Simulation summary

crystal & space group & system & measured & functional & remark & result \\
\hline
α-copper(II) orthovanadate & - & Sn replacing vanadium, substitution level 1/4 & - & r2SCAN & - & cell spin magnetic moment 5 Bohr magnetons; maximum spin magnetic moment on a single atom 0.695 Bohr magnetons \\
amorphous Si$_{42.86}$N$_{57.14}$ & - & Pd replacing Si, ⟨…⟩ over sites & - & HSE06 & this method failed its lab check in oxides; a learned potential made the glass & (2−/0) thermodynamic transition level above the valence band edge 1.56 eV; (2−/0) thermodynamic transition level below the conduction band edge 2.65 eV; (3−/−) thermodynamic transition level above the valence band edge 2.53 eV; (3−/−) thermodynamic transition level below the conduction band edge 1.68 eV \\
amorphous 52.2SiO$_{2}$–18.5B$_{2}$O$_{3}$–20.4CaO–8.9Y$_{2}$O$_{3}$ (mol%) & - & - & - & r2SCAN with HSE06's shift & a learned potential made the glass & calculated Tauc optical gap 6.767 eV; index of refraction at 633 nm 1.614 \\
barium vanadium sulfide & Pnma, #62 & - & - & r2SCAN & - & Ba-site V$_{zz}$ -4.88 ×10²¹ V/m²; EFG asymmetry parameter η at the Ba site 0.42; Ba quadrupolar coupling constant C$_{Q}$ (absolute value) 27.8 MHz; highest ν$_{NQR}$(Ba) 14.3 MHz; V-site V$_{zz}$ 8.92 ×10²¹ V/m²; EFG asymmetry parameter η at the V site 0.01 \\
Hg$_{5}$Zn$_{2}$Te$_{7}$ & I$\bar{4}$m2, #119 & - & - & PBEsol & - & formation energy per atom -0.21 eV per atom \\
Ba$_{6}$Mn$_{2}$N$_{6}$O & R$\bar{3}$, #148 & - & - & PBEsol & doubtful & magnetization M 0.13 Bohr magnetons per atom \\
CaAuZnAl$_{2}$ & Imm2, #44 & - & - & r2SCAN & - & Zn quadrupolar coupling constant C$_{Q}$ (absolute value) 2.53 MHz; highest ν$_{NQR}$(Zn) 0.709 MHz \\
defect stannite ZnGa2Se4 & I-42m & - & band gap 2.44 eV (defective stannite, single crystal, 0 K, temperature-dependent optical absorption) & DD-RSH-CAM & - & calculated largest energy gap near the Fermi level 2.423 eV; calculated energy of the lowest unoccupied state relative to the highest occupied state 2.423 eV \\